Computed values

r²SCAN run on hexagonal Nb2V3Al in P63/mmc, #194 finished: compression modulus = 179 GPa
r²SCAN run on monoclinic Pd2Au3In2 in C2/m, #12 finished: compression modulus = 134 GPa
r²SCAN run on MgScAlO4 in P2/m finished: compression modulus = 179 GPa; vs expt.: MgScAlO4 (rhombohedral YbFe2O4-type layered, R-3m): bulk modulus 143 GPa (300 K, high-pressure synchrotron powder XRD)
r²SCAN run on orthorhombic Ti3TaZn2 in Pmmm, #47 finished: compression modulus = 124 GPa
r²SCAN run on Zr3CBi in Cmcm finished: compression modulus = 125 GPa
r²SCAN run on rhombohedral Fe3Co2Al3 in R3m, #160 finished: compression modulus = 165 GPa
GGA-PBEsol run on orthorhombic YCo2GaC in Cmcm, #63 finished: compression modulus = 159 GPa
MACE-MPA-0 (machine-learned potential) run on tetragonal MnGaGe in I4/mmm, #139 finished: compression modulus = 95 GPa